Simulation summary

Crystal	Symmetry	Case	experiment	Method	Remark	Result
Al₃IrRh₂Zr₃	No. 189	-	-	r2SCAN	-	electric field gradient (EFG) V_zz at aluminum nuclei -0.54 ×10²¹ V/m²; quadrupole asymmetry parameter for aluminum 0.28; magnitude of the Al quadrupole coupling constant 1.91 MHz; highest Al NQR frequency 0.563 MHz
AuPt₂Mg₄	No. 166	-	-	r2SCAN	-	formation energy from the elements -0.73 eV/atom
WN(0001)/CuGaSe₂(103)	-	-	-	r2SCAN+rVV10	this method failed a lab check: work of separation	ideal work of separation (W_sep) 2.98 J/m2
ordered In₀.₂₅Al₀.₇₅N	No. 8	Alᵢ, μ_i fixed by the host's decomposition phases	-	r2SCAN with HSE06 band edges	further charges may be stable	midgap formation energy 5.64 eV
LiNaTeS₃	No. 14	-	-	r2SCAN	-	volume per atom 22.9 A^3/atom
CuIBr₅	No. 2	-	-	r2SCAN+rVV10	-	per-atom electron population of the occupied Cu(3d) states 9.5; band center ε_3d − E_VBM of occupied Cu states -2.42 eV; per-atom electron population of the occupied I(5p) states 4.2; band center ε_5p − E_VBM of occupied I states -4.10 eV; per-atom electron population of the occupied Br(4p) states 5.3; band center ε_4p − E_VBM of occupied Br states -2.18 eV
TiCu₂Te₃	No. 11	-	TiCu2Te3 (C2/m): volume 22.98 Å³/atom (diffraction)	optPBE-vdW	-	volume per atom 25.6 A^3/atom
Ni₁₂Gd₂P₇	No. 174	-	-	r2SCAN	-	plasma frequency ω_p 1.92 eV; √⟨v_F²⟩ 1.91 ×10⁵ m/s; bulk resistivity × electron mean free path 28.6 ×10⁻¹⁶ Ω m²; min. plasma freq. 1.24 eV; Drude plasma energy (maximum over directions) 2.83 eV; ρλ along the most favorable axis 14.2 ×10⁻¹⁶ Ω m²
diamond cubic Si	-	nearest-neighbor Zn_Si–Niᵢ pair	-	HSE06	-	acceptor ionization energy (−1/0) 0.63 eV; transition level ε(−1/0) measured down from the CBM 0.52 eV
Ir₉NbZr₂	No. 123	-	-	r2SCAN	-	L* 78; CIELAB a* -2; b* -6; C* (CIELAB color) 6
HfZrMo2N4	P2/m	-	-	HSE06	doubtful: it includes the strain energy of another functional's geometry	formation energy from the elements -0.91 eV/atom
RaSrGa4O8	Imm2	-	-	r2SCAN	-	electric field gradient (EFG) V_zz at radium nuclei -25.1 ×10²¹ V/m²; quadrupole asymmetry parameter for radium 0.34; electric field gradient (EFG) V_zz at strontium nuclei -6.29 ×10²¹ V/m²; quadrupole asymmetry parameter for strontium 0.78; magnitude of the Sr quadrupole coupling constant 46.4 MHz; highest Sr NQR frequency 7.33 MHz
MnWV₂	No. 216	-	-	r2SCAN	-	μ_W -0.32 μ_B; μ_Mn 1.48 μ_B
Ru₂Ge	No. 62	-	-	r2SCAN	-	current spin polarisation (positive for majority spin) 0.00 %; minimum plasma energy ħω_p over all directions 2.66 eV; ω_p (maximum over directions) 4.35 eV; resistivity–mean free path product 13.0 10⁻¹⁶ Ω m²; minimum ρλ over the transport axes 8.7 10⁻¹⁶ Ω m²; ρλ along the worst axis 18.0 10⁻¹⁶ Ω m²
InSrO₆I	No. 149	fixed RaInO₆I cell	-	r2SCAN+D3(BJ)-ATM	-	lowest zone-centre optic mode frequency (negative when imaginary) 73.08 cm^-1; average high-frequency dielectric constant 3.072; long-wavelength index of refraction (isotropic average) 1.753
ordered Hf₁.₅Ti₀.₅Rh	No. 123	-	-	r2SCAN	-	DOS at the Fermi level 0.59 per eV per atom